First-principles data

LiFeSe2 (I-42d); PBEsol (remark: not the ground state); theoretical band gap 0.0 eV
CaPd2Bi3 (Pmc21); r2SCAN+rVV10; N(EF) including spin-orbit coupling 0.37 per eV per atom
Zn3BeO4 (I-42m, #121); r2SCAN; Be-site Vzz 0.009 ×10²¹ V/m²; electric field gradient asymmetry η at the beryllium nucleus 0.00; abs(CQ) for Be 0.011 MHz; highest nuclear quadrupole resonance frequency of beryllium 0.006 MHz; O-site Vzz -0.55 ×10²¹ V/m²; electric field gradient asymmetry η at the oxygen nucleus 0.90
Ra2PtPuO6 (Fm-3m, #225); r2SCAN; Pu-projected spin moment magnitude from a calculation with spin-orbit coupling 3.28 μB
dihafnium sulfide (Hf2S) (P63/mmc, #194); v2-sregTM; average DOS within approximately ±0.4 eV of the Fermi level 0.443 states/eV per atom
Ca2AgAu3Ge4 (P-4m2, #115); r2SCAN; 4p-projected electron count per Ge site in the occupied bands 3.2; EF-referenced center of mass of the occupied Ge 4p partial DOS -3.23 eV
PtCu2Al (F-43m, #216); BEEF-vdW; enthalpy of formation -0.4 eV/atom
Nb4CoGe (P4/mcc); r2SCAN; interband ε2 at 0.5 eV 70; interband ε2 at 0.75 eV 53; interband ε2 at 1 eV 50; interband ε2 at 1.25 eV 38; interband ε2 at 1.5 eV 34; interband ε2 at 2 eV 31
V2O (P-3m1, #164); r2SCAN; basal-plane ρλ 8.791 10⁻¹⁶ Ω m²; ρλ along the c-axis 37.85 10⁻¹⁶ Ω m²
Ti8V3CrIr4 (Pm-3m, #221); r2SCAN; theoretical band gap 0.0 eV
Au2RhIn (P4/mmm, #123); r2SCAN; N_5d(EF) of Au in states/(eV·Au atom) 0.045; N_4d(EF) of Rh in states/(eV·Rh atom) 0.40; N_5s(EF) of In in states/(eV·In atom) 0.080; N_5p(EF) of In in states/(eV·In atom) 0.17
BaInGe (P63/mmc, #194); r2SCAN; wavelength of the dip in reflectivity 670 nm; reflectivity at the dip wavelength 39 %
ordered Ga0.5Al0.5Te (P-6m2, #187), for T = 300 K; r2SCAN+rVV10; lattice thermal conductivity (κl) along [100] 19 W m-1 K-1; b-axis lattice thermal conductivity 19 W m-1 K-1; phonon thermal conductivity parallel to c 1.0 W m-1 K-1
copper aluminium disulphide (CuAlS2) (P63/mmc, #194); LDA; static k value 10; vs experiment: CuAlS2 (I-42d): static permittivity 7
ordered In0.5Ga0.5As0.25Sb0.75 (P3m1, #156), Se on the As site, substituted fraction x = 1/4; LDA; theoretical ε(lowest unoccupied) − ε(highest occupied) 0.000 eV
C9H6O (P212121, #19); r2SCAN+rVV10; energy separation between the two highest valence bands 0.00 eV